Formula; Symmetry; Case; Theory; Remark; V/N [Å3/atom]; experiment
ZnIrF6; #163; -; r2SCAN meta-GGA; -; 12; -
FeCoNi2B2; #111; -; DFT (PBEsol); -; 9; -
C19H13CoNO5; C2/c; -; r2SCAN+rVV10; -; 9; -
Ga5N2P2As; #44; -; MACE-MPA-0 (machine-learned potential); -; 17; -
Ba2TiO4; P21/c; -; r2SCAN meta-GGA; -; 18; volume = 17.61 Å³/atom (diffraction)
Sn2Cd3SSe4; #44; -; PET-OMat-S (machine-learned potential); -; 33; -
CrRh2Te4; #12; -1% biaxial strain parallel to (100); SevenNet-0 (machine-learned potential); -; 23; -
Ba6PdPt2Au; R3; -; r2SCAN meta-GGA; -; 40; -
CsSr3Ge4; #59; -; r2SCAN meta-GGA; -; 31; -
Ag8Bi2Sb; #12; -; DFT (PBEsol); -; 21; -
Al5P2AsN2; I-4m2; at 6 GPa; DFT-LDA; -; 15; -
InSnTe2; R-3m; -; r2SCAN+rVV10; -; 31; -
Ba2CaMgCd2Sb2As2; #8; -; HSE06 hybrid DFT; -; 30; -
MnPt2Co; #139; -; SevenNet-l3i5 (machine-learned potential); not the ground state; 14; -
zinc-blende SiGe; -; +1.2% uniaxial strain parallel to [001]; r2SCAN meta-GGA; -; 21; -
LuInS2; #194; -; HSE06 hybrid DFT; -; 25; -
K2HfTaO6; #123; P4/mmm site ordering, fraction of unlike pairs = 33%; r2SCAN meta-GGA; -; 13; -
SrSnS2; #11; -; r2SCAN+D3(BJ)-ATM; -; 26; -
Y8NSe3S4; #166; -; r2SCAN meta-GGA; -; 21; -
CaYPd2; #123; -; r2SCAN meta-GGA; -; 21; -
Pb3SrNb2O9; P-3m1; -; DFT-LDA; -; 15; -
TaNbAs2; #156; -; r2SCAN meta-GGA; -; 19; -
CuV2O6; #2; -; r2SCAN+U; -; 12; -
CaFe2Al3; Cmcm; -; r2SCAN meta-GGA; -; 18; -